- KNaMgSnSe₄ [No. 13]: r2SCAN+rVV10 shear modulus 27 GPa, Young's modulus 66 GPa
- Fe₃CoB₄ [No. 6]: r2SCAN shear modulus 159 GPa, Young's modulus 391 GPa, Poisson ratio 0.23, density 7.03 g/cm³, hydrostatic bulk modulus 236 GPa, universal anisotropy index 0.24
- Mg₆In₅ [No. 65]: r2SCAN shear modulus 15.1 GPa, Young's modulus 40.4 GPa, Poisson ratio 0.34, density 4.55 g/cm³, hydrostatic bulk modulus 42.2 GPa, universal anisotropy index 0.18
- Sr₂AgCuO₄ [No. 123]: r2SCAN shear modulus 59.5 GPa, Young's modulus 152 GPa, Poisson ratio 0.27, density 6.10 g/cm³, hydrostatic bulk modulus 105 GPa, universal anisotropy index 0.99
- BiSe₂ [No. 12]: r2SCAN+D4 shear modulus 14 GPa, Young's modulus 36 GPa
- Sc₂CoNiGa₁₀ [No. 123]: r2SCAN shear modulus 57.9 GPa, Young's modulus 146 GPa, Poisson ratio 0.26, density 6.78 g/cm³, hydrostatic bulk modulus 102 GPa, universal anisotropy index 0.24
- NiRuPt2 [Pmmm]: r2SCAN shear modulus 114 GPa, Young's modulus 295 GPa, Poisson ratio 0.30, density 16.5 g/cm³, hydrostatic bulk modulus 239 GPa, universal anisotropy index 0.50
- C₂₈H₁₈N₄O₈Zn₂ [No. 2]: r2SCAN+rVV10 shear modulus 6.3 GPa, Young's modulus 17.2 GPa, Poisson ratio 0.36, density 1.84 g/cm³, hydrostatic bulk modulus 13.6 GPa, universal anisotropy index 12
- rutile CrO₂: r2SCAN+U shear modulus 119 GPa, Young's modulus 307 GPa, Poisson ratio 0.29, density 4.90 g/cm³, hydrostatic bulk modulus 242 GPa, universal anisotropy index 2.0 [lab value: density = 4.89 g/cm³ (rutile, X-ray density), bulk modulus = 235 GPa (powder, high-pressure X-ray diffraction)]
- MoAlGe [No. 153]: r2SCAN shear modulus 121 GPa, Young's modulus 296 GPa
- Sc₂Cu₂Zn₃ [No. 12]: r2SCAN shear modulus 44.1 GPa, Young's modulus 115 GPa, Poisson ratio 0.31, density 6.24 g/cm³, hydrostatic bulk modulus 99.8 GPa, universal anisotropy index 0.62
- Sc₂RhPtAl₄ [No. 38]: r2SCAN shear modulus 56.3 GPa, Young's modulus 146 GPa, Poisson ratio 0.30, density 5.99 g/cm³, hydrostatic bulk modulus 118 GPa, universal anisotropy index 0.66
- C₈H₁₂N₂O₃ [No. 2]: r2SCAN+rVV10 shear modulus 4.6 GPa, Young's modulus 12.6 GPa, Poisson ratio 0.35, density 1.46 g/cm³, hydrostatic bulk modulus 13.1 GPa, universal anisotropy index 6.2
- C2H10N2O8P2Zn2 [C2/c]: r2SCAN+rVV10 shear modulus 21.4 GPa, Young's modulus 54.0 GPa, Poisson ratio 0.26, density 2.71 g/cm³, hydrostatic bulk modulus 35.3 GPa, universal anisotropy index 0.92
- AgCuCdSnSe4 [I-4]: r2SCAN+rVV10 shear modulus 16 GPa, Young's modulus 44 GPa
- MgCo₆AsP₃ [No. 187]: r2SCAN shear modulus 91.2 GPa, Young's modulus 237 GPa, Poisson ratio 0.30, density 7.10 g/cm³, hydrostatic bulk modulus 196 GPa, universal anisotropy index 0.12
- HfZn₅ [No. 65]: r2SCAN shear modulus 55.0 GPa, Young's modulus 141 GPa, Poisson ratio 0.28, density 9.11 g/cm³, hydrostatic bulk modulus 106 GPa, universal anisotropy index 0.45
- Nb₁₄PtGa [No. 65]: r2SCAN shear modulus 46.7 GPa, Young's modulus 129 GPa, Poisson ratio 0.38, density 9.23 g/cm³, hydrostatic bulk modulus 183 GPa, universal anisotropy index 0.20
- CuInGeS₄ [No. 82]: r2SCAN+rVV10 shear modulus 28 GPa, Young's modulus 70 GPa
- TaNb₂C₃ [No. 194], non-spin-polarized: r2SCAN shear modulus 216 GPa, Young's modulus 530 GPa
- NiIrSn₂ [No. 164]: r2SCAN shear modulus 55.3 GPa, Young's modulus 147 GPa, Poisson ratio 0.33, density 11.1 g/cm³, hydrostatic bulk modulus 139 GPa, universal anisotropy index 1.1
- Rb₂PaTaO₆ [No. 225]: r2SCAN shear modulus 90 GPa, Young's modulus 230 GPa
- BaPd₃Ga₂ [No. 191]: r2SCAN shear modulus 43.2 GPa, Young's modulus 114 GPa, Poisson ratio 0.31, density 8.56 g/cm³, hydrostatic bulk modulus 100 GPa, universal anisotropy index 0.06
- C₁₂H₁₅BrN₂O₂ [No. 11]: r2SCAN+rVV10 shear modulus 5.2 GPa, Young's modulus 13.9 GPa, Poisson ratio 0.33, density 1.80 g/cm³, hydrostatic bulk modulus 12.9 GPa, universal anisotropy index 5.0
- Mn(BF4)F [C2/c]: r2SCAN+U shear modulus 14 GPa, Young's modulus 35 GPa
- C₁₆H₈Cl₂N₆NiO₄ [No. 2]: r2SCAN+rVV10 shear modulus 14.9 GPa, Young's modulus 38.6 GPa, Poisson ratio 0.30, density 2.13 g/cm³, hydrostatic bulk modulus 21.9 GPa, universal anisotropy index 9.1
- Hf₃Al₅ [No. 47]: r2SCAN shear modulus 81.2 GPa, Young's modulus 197 GPa, Poisson ratio 0.21, density 7.81 g/cm³, hydrostatic bulk modulus 114 GPa, universal anisotropy index 0.24
- Mg₄InSn₅ [No. 123]: r2SCAN shear modulus 8.2 GPa, Young's modulus 23.2 GPa, Poisson ratio 0.42, density 5.50 g/cm³, hydrostatic bulk modulus 46.6 GPa, universal anisotropy index 1.1
- Na6MnS4 [P63mc]: r2SCAN shear modulus 14.6 GPa, Young's modulus 38.2 GPa, Poisson ratio 0.31, density 2.22 g/cm³, hydrostatic bulk modulus 33.0 GPa, universal anisotropy index 0.11
- C40 NbSi₂ [No. 180]: LDA shear modulus 153 GPa, Young's modulus 362 GPa [lab value: shear modulus = 153.2 GPa (single crystal, resonant ultrasound spectroscopy), Young's modulus = 362.8 GPa (single crystal, resonant ultrasound spectroscopy)]
- ZnScMo3O8 [Cc]: r2SCAN+U shear modulus 48.7 GPa, Young's modulus 132 GPa, Poisson ratio 0.35, density 5.54 g/cm³, hydrostatic bulk modulus 148 GPa, universal anisotropy index 0.07
- NiAs-type ZrTe: r2SCAN shear modulus 56.8 GPa, Young's modulus 143 GPa, Poisson ratio 0.26, density 7.53 g/cm³, hydrostatic bulk modulus 96.8 GPa, universal anisotropy index 2.1